compound; symmetry; case; theory; remark; result; expt.
Na2BeZnP2; Ibam, #72; -; vdW-DF3-opt2; -; formation enthalpy -0.44 eV per atom; -
Pb2SSe; R-3m, #166; -; PBEsol; -; cell volume per atom 27.0 Å^3/atom; -
Cs2TaNbO6; Fm-3m, #225; -; PBE0; -; calculated smallest valence-to-conduction band gap at the same k-point 3.414 eV; -
Rb3KCl4; Pm-3m, #221; -; PBEsol; -; "shear modulus (VRH average) 8.70 GPa; E_VRH 22.31 GPa; maximum zone-centre phonon frequency ω_max of the modelled cell 133.0 cm⁻¹; E_mix (ref. KCl and RbCl, both Fm-3m) 5.723 meV/atom; Poisson's ratio (Hill) 0.282; longitudinal wave speed c_L in a polycrystal 3.278 km s⁻¹"; K0.25Rb0.75Cl (alloy, rock salt, Fm-3m): shear modulus 7.92 GPa (300 K, Hill average from single-crystal stiffnesses, resonance), Poisson's ratio 0.293 (300 K, Hill average from single-crystal stiffnesses, resonance), longitudinal speed of sound 3.203 km/s (300 K, Hill average from single-crystal stiffnesses, resonance)
sodium magnesium fluoride; R-3c, #167; -; r²SCAN0; -; "calculated min. direct gap 10.57 eV; mass per unit volume 3.12 g/cm^3; E_hull (compound itself excluded from the hull) 12 meV/atom"; NaMgF3 (orthorhombic perovskite, Pnma): density 3.058 g/cm³ (298 K)
MgZnO2; P4/mmm, #123; +1.5% [001]/[100] shear strain; PBEsol; -; "shear modulus (VRH average) 95.98 GPa; E_VRH 243.1 GPa; E(ε) − E(0) 0.749 meV/atom; shear stress 1.669 GPa; Poisson's ratio (Hill) 0.267"; -
CaPb2As2; P-3m1, #164; -; r²SCAN+rVV10; -; formation enthalpy -0.64 eV per atom; -
GeSiC2; P-4m2, #115; under uniaxial strain of -0.5% in the [001] direction; vdW-DF-cx; -; "hole effective mass m_h* harmonically averaged over directions 0.408 mₑ; E(ε) − E(0) 0.245 meV/atom; applied uniaxial stress (σ > 0 for tension) -1.359 GPa"; -
α-Ti; P63/mmc; -3.6% biaxial strain in the (0001) plane, other dimensions held; PBEsol; without LO-TO splitting; ω_max(Γ) 234 cm⁻¹; -
ZB gallium arsenide; -; under uniaxial strain of +3% in the [001] direction; PBEsol; -; cell volume per atom 23.3 Å^3/atom; unstrained GaAs (F-43m): volume 22.59 Å³/atom (diffraction)
YbGa2; P63/mmc, #194; -; PBE; -; "mass per unit volume 8.35 g/cm^3; E_hull (compound itself excluded from the hull) -43 meV/atom; atomisation energy per atom 2.88 eV per atom; D(E_F) 0.37 per eV per atom"; -
Ba2YCl7; P21/c, #14; -; r²SCAN+rVV10; -; formation enthalpy -2.92 eV per atom; -
Te5Se7; P1, #1; neutral Va_Se defect (site 5 of 7), Se-rich limit, 36-atom supercell; PET-OMat-S (machine-learned potential); doubtful: it relaxed to a cell whose proportions differ from the given one's by over 8%; defect formation energy 0.86 eV; -
KSb5O12; Cm, #8; -; r2SCAN; -; "mass per unit volume 5.10 g/cm^3; E_hull (compound itself excluded from the hull) 113 meV/atom; atomisation energy per atom 4.11 eV per atom"; -
SrSiAs2; I-42d, #122; -; r²SCAN+rVV10; -; "mass per unit volume 4.40 g/cm^3; atomisation energy per atom 3.98 eV per atom"; -
NiRhAl2; P4/mmm, #123; -; PBEsol; without LO-TO splitting; ω_max(Γ) 402 cm⁻¹; -
Dy3In14Mo4S32; R3m, #160; -; r2SCAN; -; "mass per unit volume 4.81 g/cm^3; E_hull (compound itself excluded from the hull) 63 meV/atom"; -
RbSe2; I4/mmm, #139; -; PBEsol; -; softest optical mode frequency at q = 0 (negative if unstable) 54.77 cm⁻¹; -
Hf2ZrS6; R-3; sheet, 2 layers; PBE+D3(BJ); -; m_e* 0.46 mₑ; -
MgZn2O3; Cmc21; -0.8% uniaxial strain along [010]; HSE06@PBE; -; calculated band gap E_g 3.10 eV; MgZn2O3 (alloy, P63mc): band gap 3.99 eV (film, optical transmission)
Sb2Se3; Pnma; sheet, 1 layer; SevenNet-0+D3(BJ) (machine-learned potential); -; energy of cleavage 0.53 J/m^2; -
Zn2AsBr; -; two-dimensional (2D) nanosheet, double layer, interlayer rotation 180°, Br at the As top site; PET-OMAD-S+D3(BJ) (machine-learned potential); -; interlayer binding energy of the bilayer 0.291 J/m^2; -
BaNiP2; P21/c, #14; -; r2SCAN; -; formation enthalpy -0.82 eV per atom; -
K2MnVO4; I-4, #82; -; r2SCAN; the magnetic order is undecided; "maximum on-site magnetic moment 3.84 Bohr magnetons; saturation magnetisation μ_0M_s 0.00 T; energetic preference for ferromagnetism over the lowest-lying alternative ordering -18.2 meV per magnetic atom"; -